DFT results

1. cubic Ga1 Ir1 Rh1 Zn1 [F-43m, no. 216]: DFT (r2SCAN) ΔHf -0.55 eV per atom
2. cuprite Cu2O(110) grown on cubic CdS(110): r²SCAN+rVV10 smallest cross-interface atomic separation 2.15 Å
3. orthorhombic Cu2 S3 Si1 [Cmc21, no. 36], H_{i} center: DD-RSH-CAM (+/-) level relative to the valence band maximum 1.33 eV, (+/-) level's depth below the conduction band minimum 1.68 eV
4. hexagonal Br3 Mn1 Rb1 [P63cm, no. 185]: r²SCAN+U+rVV10 CBM effective mass 8.90 m_e
5. trigonal Cs1 P2 Rb1 Zn2 [P-3m1, no. 164]: hybrid DFT (HSE06) V/N 27.7 Å3/atom
6. Ca3Zn4Si4 [Immm]: DFT (r2SCAN) ΔHf -0.45 eV per atom
7. rhombohedral Pd1 Pt3 Se8 [R-3m, no. 166]: r²SCAN+rVV10 DOS at EF 0.062 per eV per atom
8. SrPdAg4 [F-43m]: DFT (r2SCAN) mean Bader charge on strontium atoms 1.39 e, mean Bader charge on palladium atoms -0.55 e, mean Bader charge on silver atoms -0.21 e
9. orthorhombic Ag1 S4 Sc6 [Cmcm, no. 63]: DFT (r2SCAN) V/N 19.1 Å3/atom
10. tetragonal Hf1 In4 Ta1 [P4/mmm, no. 123], (001) biaxial strain, ε = -1%: MACE-MPA-0 (machine-learned potential) ΔE vs. the undeformed cell 2.246 meV/atom, mean biaxial stress (tension positive) -1.644 GPa
11. trigonal GeO2(10-10) grown on rhombohedral MgCN2(01-12): r²SCAN+rVV10 work of separation W_sep 1.23 J m-2, smallest cross-interface atomic separation 1.88 Å, interfacial dipole 1.01 eV
12. tetragonal Cd4 S1 Se1 Te2 [P-42m, no. 111], shear strain of +2.25% between the [001] and [100] directions: Stillinger-Weber (force field) (remark: without LO-TO splitting) ω_max(Γ) 340 1/cm
13. C15 ScIr2 [Fd-3m, no. 227]: r²SCAN+rVV10 ΔHf -0.78 eV per atom; vs experiment: formation enthalpy -199 kJ/mol (by direct synthesis calorimetry)
14. monoclinic Br4 In1 K2 Na1 [P2/m, no. 10]: r²SCAN+rVV10 effective electron mass in the b direction 0.46 m_e, electron effective mass along c 0.51 m_e, effective electron mass along a* 1.7 m_e
15. orthorhombic F4 K1 Pr1 [Pnma, no. 62]: DFT (r2SCAN) K phonon band center 143 1/cm, Pr phonon band center 154 1/cm, F phonon band center 265 1/cm
16. cubic In1 Pt1 Zn1 Zr1 [F-43m, no. 216]: DFT (r2SCAN) DOS at EF 0.36 per eV per atom
17. tetragonal Ir1 La1 P1 [I41md, no. 109]: DFT (r2SCAN) vibrational free energy at 50 K 27 meV/atom, vibrational free energy at 100 K 22 meV/atom, vibrational free energy at 200 K -1 meV/atom, vibrational free energy at 298 K -35 meV/atom, vibrational free energy at 600 K -183 meV/atom, vibrational free energy at 1000 K -438 meV/atom
18. trigonal Pt1 Rh2 Zn3 [P-3m1, no. 164]: DFT (r2SCAN) G 82.6 GPa, elastic modulus 218 GPa, Poisson coefficient 0.32, volumetric mass density 12.2 g/cm^3, bulk modulus 199 GPa, universal anisotropy index A^U 0.66
19. orthorhombic Ca1 O8 Te1 Zr2 [Cmmm, no. 65], at T = 300 K: DFT (r2SCAN) cubic anharmonic force as a percentage of the harmonic force at classical thermal displacements 14, 4ph percentage of the scattering rate of heat-carrying modes 12, tunnelling contribution as a percentage of thermal conductivity 4
20. trigonal SnSe2(0001) grown on orthorhombic Ta3N5(001): r²SCAN+rVV10 work of separation W_sep 0.580 J m-2, smallest cross-interface atomic separation 2.83 Å, interfacial dipole 0.470 eV
21. monoclinic Ba1 Cd1 O12 P4 [P21/c, no. 14]: hybrid DFT (HSE06) calculated direct band gap 6.61 eV, calculated band gap with SOC 6.61 eV
22. MgMnMo2N4 [P2/c]: DFT (r2SCAN) square root of the a-axis mean-square displacement of Mg at 298 K 0.056 Å, root mean square displacement (RMSD) of Mg along the crystallographic b axis at 298 K 0.065 Å, r.m.s. amplitude of thermal vibration of Mg along the c-axis at T = 298 K 0.065 Å, square root of the a-axis mean-square displacement of Mn at 298 K 0.062 Å, root mean square displacement (RMSD) of Mn along the crystallographic b axis at 298 K 0.085 Å, r.m.s. amplitude of thermal vibration of Mn along the c-axis at T = 298 K 0.080 Å
23. monoclinic Rh1 Ru1 Y3 [P21/c, no. 14]: DFT (r2SCAN) PDOS(EF) of yttrium 4d orbitals per eV per atom of Y 0.58, PDOS(EF) of ruthenium 4d orbitals per eV per atom of Ru 0.48, PDOS(EF) of rhodium 4d orbitals per eV per atom of Rh 0.29
24. Ba8Si [I4/mmm]: DFT (r2SCAN) distance between the nearest barium and silicon atoms 3.54 Å, dNN(Ba–Ba) 3.75 Å